How well do first-principles methods describe antifluorite Li2S (Fm-3m)?

Entropy at 300 K. Calculations give 56.67 J/(K mol Li2S) with LDA, 60.84 J/(K mol Li2S) with PBE, 59.94 J/(K mol Li2S) with PET-OMAD-S (machine-learned potential) and 58.86 J/(K mol Li2S) with PBEsol. In the lab it is 61 J/(mol K) (standard entropy, 298 K) and 63 J/(mol K) (standard entropy, cubic).

Density. Calculations give 1.66 g/cm³ with r²SCAN, 1.66 g/cm³ with r2SCANh, 1.67 g/cm³ with r2SCAN+rVV10, 1.688 g/cm³ with PBEsol, 1.68 g/cm³ with vdW-DF3-opt2, 1.643 g/cm³ with PBE and 1.67 g/cm³ with HSE06. In the lab it is 1.66 g/cm³ and 1.7 g/cm³.

Lattice constant a. Calculations give 5.655 Å with PBEsol, 5.641 Å with HSEsol, 5.679 Å with rev-vdW-DF2, 5.69 Å with r²SCAN, 5.675 Å with HSE06, 5.674 Å with PBE0, 5.684 Å with r2SCANh, 5.569 Å with PBE+D3, 5.499 Å with revPBE+D3, 5.695 Å with rVV10, 5.706 Å with PBE, 5.568 Å with LDA, 5.641 Å with MS2 and 5.679 Å with optB86b-vdW. Experiment gives 5.708 Å (antifluorite), 5.71 Å (fluorite, X-ray diffraction) and 5.716 Å.

Cohesive energy. Calculations give 3.41 eV/atom with the RPA on formation and cohesion (on r2SCAN's orbitals), 3.45 eV/atom with PBE, 3.62 eV/atom with r2SCAN+rVV10, 3.58 eV/atom with diffusion Monte Carlo on cohesion (with LDA's fixed nodes), 3.41 eV/atom with RPA, on the r2SCAN structure, 3.65 eV/atom with AFQMC, on the r2SCAN structure, 3.58 eV/atom with diffusion Monte Carlo, on the r2SCAN structure and 3.55 eV/atom with r²SCAN. In the lab it is 250.8 kcal/mol, or 3.625 eV per atom (antifluorite), 247.9 kcal/mol, or 3.583 eV per atom and 3.59 eV per atom (heats of formation).

Highest zone-center phonon (calculated without LO-TO splitting). Calculations give 396.1 cm⁻¹ with PBE+D3, 378.9 cm⁻¹ with PET-OMAD-S (machine-learned potential), 373.1 cm⁻¹ with PET-MAD-S 1.6 (machine-learned potential), 382.3 cm⁻¹ with rev-vdW-DF2, 387.4 cm⁻¹ with PBEsol, 373.4 cm⁻¹ with PBE, 349.5 cm⁻¹ with MACE-MPA-0 (machine-learned potential), 399.8 cm⁻¹ with LDA, 384 cm⁻¹ with r²SCAN, 388.2 cm⁻¹ with revPBE, 395.8 cm⁻¹ with r2SCAN+D3(BJ), 421.3 cm⁻¹ with PBE+D3(BJ), 394.1 cm⁻¹ with SCAN and 410.2 cm⁻¹ with PET-OMat-S+D3(BJ) (machine-learned potential). In the lab it is 373 cm⁻¹ (powder, Raman spectroscopy).

Volume. Calculations give 14.85 Å³/atom with PET-MAD-S 1.6+D3(BJ) (machine-learned potential), 14.39 Å³/atom with LDA, 14.68 Å³/atom with PBE+D3(BJ), 15.35 Å³/atom with PET-MAD-S 1.6 (machine-learned potential), 15.62 Å³/atom with SevenNet-l3i5 (machine-learned potential), 15.85 Å³/atom with vdW-DF2, 15.23 Å³/atom with HSE06, 15.48 Å³/atom with PBE, 15.67 Å³/atom with MACE-MPA-0 (a learned potential that was trained on PBE), at its own relaxed structure and not DFT's, 15.36 Å³/atom with LAK, 15.3 Å³/atom with r2SCANh, 15.36 Å³/atom with r²SCAN, 15.07 Å³/atom with PBEsol and 15.22 Å³/atom with PBE0. In the lab it is 15.62 Å³/atom (diffraction).

Bulk modulus. Calculations give 46.71 GPa with PBEsol+D3, 41.67 GPa with optB88-vdW, 37.63 GPa with PET-OMAD-S (machine-learned potential), 43.66 GPa with r2SCAN+D3(BJ), 47.35 GPa with PBEsol+D3(BJ), 42.49 GPa with PBEsol, 46.18 GPa with LDA, 46.93 GPa with PBE+D3(BJ), 43 GPa with r2SCAN+rVV10, 38.33 GPa with MACE-MPA-0 (machine-learned potential), 40.71 GPa with PBE, 42 GPa with r²SCAN, 46.79 GPa with PET-OMat-S+D3(BJ) (machine-learned potential) and 44.7 GPa with PET-OMAD-S+D3(BJ) (machine-learned potential). Experiment gives 52 GPa and 41 GPa.

Formation energy. Calculations give -1.535 eV/atom with PET-MAD-S 1.6 (machine-learned potential), -1.465 eV/atom with LDA, -1.337 eV/atom with MACE-MPA-0 (a learned potential that was trained on PBE), at its own relaxed structure and not DFT's, -1.463 eV/atom with PBEsol+D3(BJ), -1.471 eV/atom with PBE0, -1.358 eV/atom with PBE, -1.514 eV/atom with r²SCAN, -1.511 eV/atom with r2SCAN+rVV10, -1.501 eV/atom with BLYP, -1.459 eV/atom with HSE06, -1.55 eV/atom with r2SCAN+D3, -1.358 eV/atom with PBEsol, -1.441 eV/atom with rVV10 and -1.467 eV/atom with MACE-MPA-0+D3(BJ) (machine-learned potential). Measurements give -441.4 kJ/mol, or -1.525 eV/atom (formation enthalpy, 298.15 K).